{"formula": "LaCoGaN", "sg": "P4/nmm", "xc": "r²SCAN", "permittivity at 633 nm (ε1)": -0.50, "permittivity at 633 nm (ε2)": 14}
{"formula": "BiSbSe2Te", "sg": "P21/m", "experiment": "BiSbSe2Te (alloy, R-3m): band gap = 0.26 eV (5 K, onset of infrared transmittance)", "xc": "sX-LDA", "calculated smallest direct gap [eV]": 0.676, "hole mass (harmonic mean over directions) [m_e]": 0.265}
{"formula": "potassium metaarsenite (KAsO2)", "sg": "Pbcm", "xc": "r²SCAN", "shear modulus [GPa]": 15.6, "Young's modulus [GPa]": 38.8, "Poisson ratio": 0.25, "density [g/cm³]": 3.37, "hydrostatic bulk modulus [GPa]": 21.5, "universal anisotropy index": 3.5}
{"formula": "Zr3Zn3C", "sg": "Fd-3m", "xc": "r²SCAN", "mean phonon frequency (Zr) [cm-1]": 165, "mean phonon frequency (Zn) [cm-1]": 151, "mean phonon frequency (C) [cm-1]": 504}
{"formula": "ordered Mg0.5Hg0.5Se", "sg": "Pmn2_1", "xc": "r2SCAN+rVV10", "nearest neighbours (Mg–Se) [Å]": 2.56, "nearest neighbours (Hg–Se) [Å]": 2.66}
{"formula": "EuRhF6", "sg": "P-1", "xc": "r²SCAN", "calculated band gap [eV]": 0.10}
{"formula": "C12H20N14Ni", "sg": "P-1", "xc": "r2SCAN+rVV10", "shear modulus [GPa]": 8.7, "Young's modulus [GPa]": 22.9, "Poisson ratio": 0.31, "density [g/cm³]": 1.78, "hydrostatic bulk modulus [GPa]": 18.0, "universal anisotropy index": 4.8}
{"formula": "C22H8S6", "sg": "P-1", "case": "P = 1 GPa", "xc": "r2SCAN+D3(BJ)", "remark": "doubtful: two programs disagree under rVV10", "electron effective mass [m_e]": 7.94}
{"formula": "Tl3YPu2Se6", "sg": "C2/m", "xc": "r2SCAN+rVV10", "largest spin moment within a sphere [μB]": 4.82}
{"formula": "HfZr2Al", "sg": "I4/mmm", "xc": "optB88-vdW", "volume [Å³/atom]": 21.1}
{"formula": "LaBi2O4I", "sg": "P4/mmm", "xc": "r²SCAN", "percent change of axes for 1 percent of volume (a)": 0.18, "percent change of axes for 1 percent of volume (c)": 0.64}
{"formula": "Ni2Se", "sg": "Cmcm", "case": "+1% uniaxial deformation along [001]", "xc": "r²SCAN", "calculated band gap [eV]": 0.00}
{"formula": "aluminum(111) [Fm-3m]/cadmium selenide (110) [F-43m]", "experiment": "Al on CdSe: Schottky barrier for electrons = 0.98 eV (evaporated film, capacitance measurements)", "xc": "r2SCAN+rVV10 with HSE06 band edges", "remark": "this method failed a lab check: a barrier's change between two metals on one substrate", "electron barrier [eV]": -0.145, "hole barrier [eV]": 1.53}
{"formula": "Y3Rh2", "sg": "R-3", "xc": "r²SCAN", "formation energy [eV/atom]": -0.76}
{"formula": "Dy2RePt3Si4", "sg": "P-4m2", "xc": "GGA-PBEsol", "magnetic moment [μB/atom]": 0.95}
{"formula": "BiMnAlO5", "sg": "Pbam", "xc": "r2SCAN+U", "quadrupole coupling size (Mn) [MHz]": 23.2, "highest NQR line (Mn) [MHz]": 6.91, "field gradient Vzz (Al) [×10²¹ V/m²]": 2.28, "field gradient's asymmetry (Al)": 0.22, "quadrupole coupling size (Al) [MHz]": 8.08, "highest NQR line (Al) [MHz]": 2.40}
{"formula": "MnZrSnO6", "sg": "P4_2nm", "xc": "r2SCAN+U", "electrons per atom (filled shells, Sn 5p)": 0.8, "band centre from the valence band top (filled shells, Sn 5p) [eV]": -4.29, "electrons per atom (filled shells, O 2p)": 5.0, "band centre from the valence band top (filled shells, O 2p) [eV]": -2.66}
{"formula": "strontium dithionate (SrS2O6)", "sg": "R3", "xc": "r2SCAN and r2SCAN+rVV10", "remark": "signs depend on the cell's orientation", "ions' part of the Pockels coefficient (r22) [pm/V]": -1.74, "ions' part of the Pockels coefficient (r33) [pm/V]": -0.14, "ions' part of the Pockels coefficient (r13) [pm/V]": 0.20, "ions' part of the Pockels coefficient (r51) [pm/V]": 0.09, "ions' part of the Pockels coefficient (r41) [pm/V]": 0.09, "ions' part of the Pockels coefficient (r11) [pm/V]": -0.01}
{"formula": "Ti3TaFe2", "sg": "P4/mmm", "xc": "r²SCAN", "states at the Fermi level [per eV per atom]": 0.67}
{"formula": "Ba2Ag4Sn5", "sg": "Immm", "xc": "r²SCAN", "interband ε2 (3 eV)": 10, "interband ε2 (5 eV)": 5.4}
{"formula": "Re3B", "sg": "Cmcm", "xc": "r²SCAN", "formation energy [eV/atom]": -0.23}
{"formula": "Cs2NiSF6", "sg": "I4/mmm", "xc": "r2SCAN+U", "electron density of states mass [m_e]": 6.6, "effective density of conduction states at 300 K [per cm³]": 4.3e+20, "distance to the next conduction band of its spin [eV]": 0.11, "hole mass [m_e]": 31, "hole density of states mass [m_e]": 29, "effective density of valence states at 300 K [per cm³]": 4e+21}
{"formula": "Mg5Pd4Sn", "sg": "P4/mmm", "xc": "r²SCAN", "plasma frequency [eV]": 6.35, "rms Fermi velocity [×10⁵ m/s]": 8.79, "resistivity times mean free path [×10⁻¹⁶ Ω m²]": 12.1, "lowest plasma frequency [eV]": 5.69, "highest plasma frequency [eV]": 6.66, "resistivity times mean free path along best axis [×10⁻¹⁶ Ω m²]": 10.6}
{"formula": "CaMg2S3", "sg": "Immm", "xc": "SCAN+rVV10", "calculated band gap [eV]": 3.51}